First-principles data

Q: What does DFT-HSE06 give for CaNb2O6 [P-31m]?
A: The enthalpy of formation is -2.93 eV/atom.
Experimentally, CaNb2O6 (Pbcn) has a formation enthalpy of -2664 kJ/mol (powder, 298.15 K).

Task: estimate the DFT-r2SCAN result for Tl3NbO4 [P321].
Answer: enthalpy of formation -1.70 eV/atom

Task: estimate the DFT-r2SCAN result for Cs2TeF6 [R3m].
Answer: enthalpy of formation -2.60 eV/atom

Task: estimate the r²SCAN+rVV10 result for Ba2ZnN2 [I4/mmm].
Answer: enthalpy of formation -0.66 eV/atom

Q: What does r²SCAN+rVV10 give for Ho2Sb5 [P21/m]?
A: The enthalpy of formation is -0.76 eV/atom.

Task: estimate the r²SCAN+D4 result for BiRhS [P213].
Answer: enthalpy of formation -0.52 eV/atom

Task: estimate the DFT-PBEsol result for Ti2RuCu [P4/mmm].
Answer: enthalpy of formation -0.39 eV/atom

Q: What does rev-vdW-DF2 give for an isolated sheet of AlB5N6 [Cm] (1 layer thick)?
A: The enthalpy of formation is -1.13 eV/atom.

Task: estimate the DFT-r2SCAN result for Li15Si4 [I-43d] (remark: doubtful: it includes the strain energy of another functional's geometry).
Answer: enthalpy of formation -0.25 eV/atom
Experiment gives Li15Si4 (I-43d) a formation enthalpy of -436 kJ/mol, or -0.238 eV per atom (by scanning calorimetry of its transformation).

Q: What does DFT-PBE give for CoNiSi2Ge2 [R3m] (superlattice with 2/2 periodicity) (remark: doubtful: it includes the strain energy of another functional's geometry)?
A: The enthalpy of formation is -0.27 eV/atom.

Task: estimate the DFT-r2SCAN result for Y2CI [P63/mmc].
Answer: enthalpy of formation -0.94 eV/atom

Task: estimate the DFT (LDA) result for half-Heusler LiMgN.
Answer: enthalpy of formation -0.92 eV/atom

Q: What does r²SCAN+rVV10 give for Rb2S [I41/amd]?
A: The enthalpy of formation is -1.06 eV/atom.
In experiments on Rb2S (Fm-3m), the formation enthalpy is -361 kJ/mol (298 K).

Q: What does DFT-r2SCAN give for Sr2CoSeO6 [Fm-3m]?
A: The enthalpy of formation is -1.90 eV/atom.

Q: What does DFT-r2SCAN give for LaCuGa3 [I4mm]?
A: The enthalpy of formation is -0.61 eV/atom.

Task: estimate the r²SCAN+rVV10 result for Ba3FeN3 [P63/m].
Answer: enthalpy of formation -0.80 eV/atom

Task: estimate the DFT-PBEsol result for Na7Pd4As [P3m1].
Answer: enthalpy of formation -0.15 eV/atom

Q: What does r²SCAN+rVV10 give for BiSb [R-3m]?
A: The enthalpy of formation is 0.01 eV/atom.

Q: What does DFT-r2SCAN give for LiCaIr [F-43m]?
A: The enthalpy of formation is 0.11 eV/atom.

Task: estimate the r²SCAN+rVV10 result for CaGaGe [P63/mmc].
Answer: enthalpy of formation -0.63 eV/atom

Q: What does DFT-PBE give for UPt2 [Cmcm]?
A: The enthalpy of formation is -0.72 eV/atom.

Task: estimate the DFT-HSE06 result for Mg2H2Se [P-3m1].
Answer: enthalpy of formation -0.58 eV/atom

Task: estimate the PET-OMAD-S (machine-learned potential) result for Na3LiBr4 [Pm-3m].
Answer: enthalpy of formation -1.64 eV/atom

Task: estimate the DFT-r2SCAN result for Sc3AuBe3Si2 [P-62m].
Answer: enthalpy of formation -0.63 eV/atom